DFT results

Crystal, Space group, Case, experimental value, Theory, Remark, Result
Ba1 O6 Po1 Ru1, "P312, trigonal", -, -, r2SCAN, -, magnitude of the Ru spin magnetic moment with spin-orbit coupling 1.31 μ_B
orthorhombic lanthanum titanium trioxide, "Pnma, orthorhombic", -, -, r2SCAN+U, -, phonon contribution to the Helmholtz free energy (T = 50 K) 57 meV per atom; phonon contribution to the Helmholtz free energy (T = 100 K) 56 meV per atom; phonon contribution to the Helmholtz free energy (T = 200 K) 45 meV per atom; phonon contribution to the Helmholtz free energy (T = 298 K) 27 meV per atom; phonon contribution to the Helmholtz free energy (T = 600 K) -67 meV per atom; phonon contribution to the Helmholtz free energy (T = 1000 K) -248 meV per atom
Sc6Ge2SeS3, C2/m, -, -, r2SCAN, -, mean Bader effective charge Q_B of Sc 1.63 e; mean Bader effective charge Q_B of Ge -1.87 e; mean Bader effective charge Q_B of Se -1.44 e; mean Bader effective charge Q_B of S -1.54 e
yttrium oxide iodide (YOI), "P4/nmm, tetragonal", -, a = 3.93 Å, rVV10, -, crystallographic density D_x 5.327 g cm⁻³; mean nearest-neighbour (NN) spacing 2.642 Å; lattice parameter a 3.959 Å; cell parameter along the c axis 9.221 Å; average distance from the Y site to its 4 nearest neighbors 2.264 Å
C22H24N2O6, P-1, -, -, r2SCAN+rVV10, -, N 2p orbital occupancy per atom 3.4; N 2p-band center vs. VBM (occupied states) -5.91 eV
Ba4 Nb2 O9, "P63/m, hexagonal", -, -, r2SCAN, -, principal component of the electric field gradient at the niobium site 6.57 ×10²¹ V/m²; η_Q(Nb) 0.00; absolute value of eQV_zz/h at the niobium nucleus 50.8 MHz; Nb NQR frequency ν_NQR (highest line) 8.47 MHz
Ba2 Ni1 O6 Te1, "R-3m, rhombohedral", -, -, r2SCAN+U and HSE06, -, frequency ω of the strongest infrared-active mode 611 cm-1; intensity of the strongest infrared line 908 km/mol; IR intensity summed over all modes 6361 km/mol; largest ω_LO among the polar modes 752 cm-1
YScO3 (110)/ScAl3N4 (010) [wurtzite (11-20)] interface, -, -, -, r2SCAN+rVV10 with HSE06 band edges, -, VBM of the film relative to the substrate -0.85 eV; CBM of the film relative to the substrate 0.41 eV
Mg2ScPd3, P4/mmm, -, -, HSE06, -, V/N 17 Å3/atom
ZnCm6Si2S14, "P3, trigonal", -, -, HSE06, -, calculated E_g 3.0 eV
Br5 Hg2 Pa1, "I4/mmm, tetragonal", -, -, HSE06, -, max. abs. magnetic moment per Pa atom (within atomic spheres) 0.92 μ_B
In1 Mg1 S4 Y1, "Imma, orthorhombic", Tb at the Y position, -, r2SCAN with HSE06 band edges, 4f levels left out, (1+/0) thermodynamic transition level above the valence band edge 0.10 eV; (1+/0) thermodynamic transition level below the conduction band edge 1.62 eV